Computed values

WC predicts that TaNb₂Co₈Al in R3m (spins ferromagnetic) (remark: doubtful) has a magnetization M of 0.0 μ_B/atom. PBEsol gives ordered Ba₀.₈Sr₀.₂O in I4/m (+2.25% shear strain between [110] and [001]) a static dielectric constant ε_0 of 90. r2SCAN + spin-orbit coupling gives conduction electrons in ordered Sr₀.₂Ca₀.₈O in C2/m a largest ratio of power factor to scattering time at 300 K of 11 ×10¹⁰ W/(m K² s), a largest ratio of power factor to scattering time at 600 K of 32 ×10¹⁰ W/(m K² s) and a largest ratio of power factor to scattering time at 900 K of 57 ×10¹⁰ W/(m K² s). PBEsol gives ordered Cd₀.₆Mg₀.₄Te in R3m a frequency of the lowest Γ-point optical mode (negative values denote imaginary frequencies) of 21.32 1/cm, an average κ_L at 300 K of 4.569 W/mK, a lattice thermal conductivity perpendicular to the c axis at 300 K of 5.102 W/mK and an average κ_L at 300 K (isotopically pure) of 4.648 W/mK. PBEsol gives rock-salt AgBr(001) surface in Fm-3m (14.2 Å film) a surface ionisation energy of 5.2 eV. Experimentally, AgBr (Fm-3m) has a surface ionisation energy of 6 eV (photoemission threshold). r2SCAN gives SnTa2O6 in C2/m a calculated E_gap of 2.5 eV. PBEsol gives ordered TlBr₀.₈I₀.₂ in C2/m (+3% biaxial strain in the (001) plane) a volume per atom of 37 Å3/atom. r2SCAN gives Ti₃Mn in P4/mmm a maximum spin moment within an atomic sphere of 0.80 μ_B. r2SCAN gives ordered CaIn₀.₅Al₀.₅ in P4/mmm a volume-normalized absorption cross section of a small nanosphere in water (400–700 nm) of 20 μm²/μm³ and a volume-normalized absorption cross section of a small nanosphere in water (700–1350 nm) of 7.1 μm²/μm³. Boltzmann equation in r2SCAN+rVV10 gives Cs₂HgSiTe₄ in Fddd (temperature: 300) a ⟨Γ/ω⟩ (phonon BTE, r2SCAN, 300 K) of 10.30 %. r2SCAN gives 2H-CuAlO₂ (+1.5% biaxial strain in the (10-10) plane) a volume per atom of 10 Å3/atom. Experimentally, unstrained CuAlO2 (P63/mmc) has a volume of 9.99 Å³/atom (diffraction). r2SCAN gives Mg₂Ni₃Ir in R-3m a rigidity modulus of 75.7 GPa, an E-modulus of 195 GPa, a Poisson's ratio (μ) of 0.29, a ρ of 8.48 g cm⁻³, a B of 152 GPa and an A^U of 0.25.